The first ionization energy of boron is 801 kJ/mol.

Tables give the first ionization energy of Cf as 606 kJ/mol.